Calculated properties

We ran r²SCAN on IrNi3Er4 in No. 25 and found that its rigidity modulus is 30 GPa and its Young's modulus is 81 GPa.

When ordered TiTa0.5Nb0.5 in No. 63 is calculated with r²SCAN, the rigidity modulus is 34.2 GPa, the Young's modulus is 95.1 GPa, the Poisson coefficient is 0.39, the ρ is 8.66 g/cm³, the bulk modulus under hydrostatic loading is 145 GPa and the universal anisotropy index A^U is 0.99.

We ran r²SCAN on AuNb14Ta in No. 123 and found that its rigidity modulus is 56.7 GPa, its Young's modulus is 154 GPa, its Poisson coefficient is 0.36, its ρ is 9.73 g/cm³, its bulk modulus under hydrostatic loading is 182 GPa and its universal anisotropy index A^U is 0.17.

We ran r2SCAN+rVV10 on PrLaF6 in No. 150 and found that its rigidity modulus is 49 GPa and its Young's modulus is 130 GPa.

We ran r²SCAN on CrSi12As6 in No. 148 and found that its rigidity modulus is 25 GPa and its Young's modulus is 65 GPa.

When NiCo3Y2Ge4 in No. 115 is calculated with r²SCAN, the rigidity modulus is 50.5 GPa, the Young's modulus is 135 GPa, the Poisson coefficient is 0.34, the ρ is 7.46 g/cm³, the bulk modulus under hydrostatic loading is 136 GPa and the universal anisotropy index A^U is 0.66.

We ran r²SCAN on AlFeMn in No. 194 and found that its rigidity modulus is 90 GPa and its Young's modulus is 221 GPa.

When Al3CoO6 in No. 146 is calculated with r2SCAN+U, the rigidity modulus is 165 GPa, the Young's modulus is 408 GPa, the Poisson coefficient is 0.24, the ρ is 4.60 g/cm³, the bulk modulus under hydrostatic loading is 259 GPa and the universal anisotropy index A^U is 0.06.

We ran r²SCAN on CoSi in No. 62 and found that its rigidity modulus is 135 GPa, its Young's modulus is 329 GPa, its Poisson coefficient is 0.22, its ρ is 6.29 g/cm³, its bulk modulus under hydrostatic loading is 189 GPa and its universal anisotropy index A^U is 0.47. In experiments on CoSi (P213), the density is 6.582 g/cm³ (X-ray) and the bulk modulus is 207 GPa.

When AuNiF in No. 31 is calculated with r²SCAN, the rigidity modulus is 32.5 GPa, the Young's modulus is 84.0 GPa, the Poisson coefficient is 0.29, the ρ is 10.5 g/cm³, the bulk modulus under hydrostatic loading is 65.0 GPa and the universal anisotropy index A^U is 1.1.

We ran r²SCAN on triclinic WCuO4 and found that its rigidity modulus is 57.1 GPa, its Young's modulus is 148 GPa, its Poisson coefficient is 0.29, its ρ is 7.74 g/cm³, its bulk modulus under hydrostatic loading is 86.8 GPa and its universal anisotropy index A^U is 2.3. Measurements on it find a density of 7.5 g/cm³ (298 K) and a bulk modulus of 139 GPa (triclinic cuproscheelite, high-pressure powder x-ray diffraction).

We ran r²SCAN on Ti2SrO5 in No. 63 and found that its rigidity modulus is 55.5 GPa, its Young's modulus is 148 GPa, its Poisson coefficient is 0.33, its ρ is 4.48 g/cm³, its bulk modulus under hydrostatic loading is 127 GPa and its universal anisotropy index A^U is 2.0.

When LaPd2SnSb in P4/nmm is calculated with r²SCAN, the rigidity modulus is 31.2 GPa, the Young's modulus is 84.9 GPa, the Poisson coefficient is 0.36, the ρ is 8.68 g/cm³ and the bulk modulus under hydrostatic loading is 101 GPa.

We ran r²SCAN on TaSr5N5 in No. 57 and found that its rigidity modulus is 37.8 GPa, its Young's modulus is 98.0 GPa, its Poisson coefficient is 0.30, its ρ is 5.44 g/cm³, its bulk modulus under hydrostatic loading is 79.7 GPa and its universal anisotropy index A^U is 0.34.

We ran r2SCAN+rVV10 on SnK2I6 in No. 87 and found that its rigidity modulus is 6 GPa and its Young's modulus is 15 GPa.

We ran r²SCAN on fluoborite (Mg3BO3F3) and found that its rigidity modulus is 67 GPa and its Young's modulus is 169 GPa.

We ran r²SCAN on ScPdPtGa in F-43m and found that its rigidity modulus is 27.0 GPa, its Young's modulus is 76.5 GPa, its Poisson coefficient is 0.42, its ρ is 10.8 g/cm³, its bulk modulus under hydrostatic loading is 155 GPa and its universal anisotropy index A^U is 3.3.

We ran r²SCAN on Co8Pr3LaAs8 in No. 123 and found that its rigidity modulus is 64 GPa and its Young's modulus is 160 GPa.

We ran r2SCAN+U on Fe3YSr2O8 in No. 123 and found that its rigidity modulus is 73.5 GPa, its Young's modulus is 189 GPa, its Poisson coefficient is 0.29, its ρ is 5.31 g/cm³, its bulk modulus under hydrostatic loading is 145 GPa and its universal anisotropy index A^U is 0.54.

When Ti4Fe2O in Fd-3m is calculated with r²SCAN, the rigidity modulus is 106 GPa, the Young's modulus is 261 GPa, the Poisson coefficient is 0.23, the ρ is 5.85 g/cm³, the bulk modulus under hydrostatic loading is 159 GPa and the universal anisotropy index A^U is 0.02.

When Al2PdMg in No. 63 is calculated with r²SCAN, the rigidity modulus is 40.8 GPa, the Young's modulus is 107 GPa, the Poisson coefficient is 0.31, the ρ is 4.48 g/cm³, the bulk modulus under hydrostatic loading is 95.7 GPa and the universal anisotropy index A^U is 0.48.

When Zr2NiGe2 in C2/m is calculated with r²SCAN, the rigidity modulus is 83 GPa and the Young's modulus is 210 GPa.

When RhGeTe in No. 61 is calculated with r²SCAN, the rigidity modulus is 78 GPa and the Young's modulus is 191 GPa.

We ran r²SCAN on CuCa in No. 63 and found that its rigidity modulus is 20 GPa and its Young's modulus is 51 GPa.